First-principles data

formula  symmetry  case  functional  remark  net spin moment [μB per atom]  expt.
rhombohedral Rb6IrF12  R-3  -  DFT-r2SCAN  -  0.2  -
tetragonal MnCo4  I4/m  -  DFT-PBEsol  doubtful  0.5  -
tetragonal Ti9Fe2Ru18B8  P4/mbm  -  DFT-r2SCAN  -  0.0  Ti9Fe2Ru18B8 (phase not stated): saturation moment per atom 0.0324 μB (5 K, at 7 T)
rhombohedral Ba2Mg3Zn  R-3m  -  DFT-r2SCAN  -  0.1  -
KSrCl3  R-3  -  r2SCAN+rVV10  -  0.0  -
hexagonal AuZn  P63/mmc  -  DFT-r2SCAN  -  0.0  -
Co5PtS8  F-43m  -  DFT-r2SCAN  -  0.1  -
trigonal Ba24PoTe15O72  P3m1  -  DFT-r2SCAN  -  0.0  -
cubic Ti6Be23  Fm-3m  -  DFT-r2SCAN  -  0.1  -
Sc2MgTiC  P4/mmm  -  DFT-r2SCAN  -  0.0  -
tetragonal La12Y3In  P4/mmm  -  DFT-r2SCAN  -  0.0  -
monoclinic BaVAs2O8  C2/m  (001)-plane biaxial strain: +0.5%  DFT-r2SCAN  -  0.1  -
rhombohedral Cs2KNpCl6  R-3m  -  r2SCAN+rVV10  -  0.4  -
tetragonal ZnV2O4  I41/a  -  r2SCAN+U  -  0.0  -
ZrNi4As2  P42/mnm  -  DFT-r2SCAN  the magnetic order is undecided  0.1  -
rhombohedral B2OS2  R-3m  -  rev-vdW-DF2  -  0.0  -
orthorhombic Ni2HfO4  Cmcm  -  r2SCAN+U  -  0.0  -
tetragonal Ta3W2Au4  I4/mmm  -  DFT-r2SCAN  -  0.0  -
monoclinic HfMoCo5ZnGa2  C2/m  -  DFT-r2SCAN  -  0.0  -
orthorhombic NbCo6Ti5  Cmmm  -  DFT-r2SCAN  -  0.5  -
Y10Sn3Te3  P-62m  -  r2SCAN+rVV10  -  0.2  -
orthorhombic Y5Zr  Cmmm  -  DFT-r2SCAN  -  0.0  -
hexagonal MnRuIr6  P-6m2  -  DFT-r2SCAN  -  0.0  -
tetragonal USbSe  P4/nmm  -  r2SCAN+rVV10  -  0.9  saturation moment per atom 0.56 μB (5 K, spontaneous moment from easy-axis magnetisation)
tetragonal YFe5As  P4/nmm  -  DFT-r2SCAN  the magnetic order is undecided  1.9  -
monoclinic K2FeF6  C2/m  -  r2SCAN+U  -  0.4  -
monoclinic Al10Ge2O19  Pm  -  DFT-r2SCAN  -  0.0  -
Sc5NbN6  C2/m  -  DFT-r2SCAN  -  0.0  -
rhombohedral CoRhCl6  R-3  -  DFT (LDA)  -  0.4  -
cubic CmPt2  Fd-3m  pressure: 6 GPa  N12  -  2.3  -
orthorhombic MoFeIr2  Pmmm  in the CrFeIr2 lattice  DFT (LDA)  -  0.5  -
orthorhombic ZrNbWN5  Pnma  -  DFT-r2SCAN  -  0.0  -